DFT results

## ordered ZnGe0.5Si0.5P2 in I-4
HSE06 hybrid DFT results
calculated smallest valence-to-conduction band separation at the same k-point: 2.05 eV
calculated Eg^SOC: 1.86 eV

## BaSiF in R-3m
HSE06 hybrid DFT results
calculated smallest valence-to-conduction band separation at the same k-point: 0.51 eV
calculated Eg^SOC: 0.39 eV
calculated min. direct gap (incl. SOC): 0.51 eV

## MnNaSi2O6 clinopyroxene
r²SCAN+U results
calculated smallest valence-to-conduction band separation at the same k-point: 1.33 eV

## Ag2SiS3 in P21/c
GW (G₀W₀@r²SCAN) results
calculated smallest valence-to-conduction band separation at the same k-point: 2.84 eV
Z_VBM: 0.77
renormalisation factor Z at the conduction-band minimum: 0.80
calculated Eg^SOC: 2.62 eV
calculated min. direct gap (incl. SOC): 2.82 eV

## C15H8O4 in P-1
HSE06 hybrid DFT results
calculated smallest valence-to-conduction band separation at the same k-point: 2.44 eV
calculated Eg^SOC: 2.34 eV

## LuGaO3 in P63cm
HSE06 hybrid DFT results
calculated smallest valence-to-conduction band separation at the same k-point: 4.64 eV
calculated Eg^SOC: 4.60 eV
calculated min. direct gap (incl. SOC): 4.62 eV

## FeAgRbF6 in P-421m
r²SCAN+U results
calculated smallest valence-to-conduction band separation at the same k-point: 0.70 eV

## HfSe4Br2Cl4 in P-1
r²SCAN+rVV10 results
calculated smallest valence-to-conduction band separation at the same k-point: 1.51 eV
calculated Eg^SOC: 1.46 eV

## CuSmPbSe3 in Cmcm
HSE06 hybrid DFT results
remark: 4f levels left out
calculated smallest valence-to-conduction band separation at the same k-point: 2.10 eV
calculated Eg^SOC: 1.73 eV
calculated min. direct gap (incl. SOC): 2.00 eV

## CsCl-type CsBr in Pm-3m
HSE06 hybrid DFT results
calculated smallest valence-to-conduction band separation at the same k-point: 5.78 eV
calculated Eg^SOC: 5.58 eV
calculated min. direct gap (incl. SOC): 5.58 eV
observed: band gap 7.3 eV, band gap 7.3 eV

## Fe2NiSiO6 in C2/m
r²SCAN+U results
calculated smallest valence-to-conduction band separation at the same k-point: 2.09 eV

## CaSnP2O8 in P-3
HSE06 hybrid DFT results
calculated smallest valence-to-conduction band separation at the same k-point: 6.02 eV
calculated Eg^SOC: 5.75 eV
calculated min. direct gap (incl. SOC): 6.00 eV

## Be2TeSe in I-42d
HSE06 hybrid DFT results
calculated smallest valence-to-conduction band separation at the same k-point: 2.93 eV
theoretical density: 4.77 g/cm³
decomposition energy ΔEd (compound minus competing phases): 27 meV atom⁻¹

## YLuO3 in Pnma
HSE06 hybrid DFT results
calculated smallest valence-to-conduction band separation at the same k-point: 6.11 eV

## C8H18N2O9 in P2/c
HSE06 hybrid DFT results
calculated smallest valence-to-conduction band separation at the same k-point: 6.72 eV
calculated Eg^SOC: 6.72 eV

## SnHgCu2Se2S2 in C2
HSE06 hybrid DFT results
calculated smallest valence-to-conduction band separation at the same k-point: 0.59 eV
calculated Eg^SOC: 0.56 eV
theoretical density: 5.98 g/cm³
decomposition energy ΔEd (compound minus competing phases): 4 meV atom⁻¹

## CaLaFeCrO6 in Pc
HSE06 hybrid DFT results
calculated smallest valence-to-conduction band separation at the same k-point: 2.17 eV

## C13H19N3O2 in P21
HSE06 hybrid DFT results
calculated smallest valence-to-conduction band separation at the same k-point: 4.90 eV
calculated Eg^SOC: 4.85 eV

## hexagonal NdPO4
HSE06 hybrid DFT results
remark: 4f levels left out
calculated smallest valence-to-conduction band separation at the same k-point: 7.02 eV

## Ti2Sc2O7 in Fd-3m
r2SCAN meta-GGA results
calculated smallest valence-to-conduction band separation at the same k-point: 2.81 eV

## Na3BN2 in P21/c
HSE06 hybrid DFT results
calculated smallest valence-to-conduction band separation at the same k-point: 3.04 eV
calculated Eg^SOC: 2.89 eV

## Rh2PtRb2S4 in Fmmm
HSE06 hybrid DFT results
calculated smallest valence-to-conduction band separation at the same k-point: 1.13 eV

## K4I2O9 in P63/mmc
HSE06 hybrid DFT results
calculated smallest valence-to-conduction band separation at the same k-point: 4.02 eV
calculated Eg^SOC: 4.03 eV
calculated min. direct gap (incl. SOC): 4.03 eV

## marcasite FeTe2 in Pnnm
HSE06 hybrid DFT results
calculated smallest valence-to-conduction band separation at the same k-point: 1.46 eV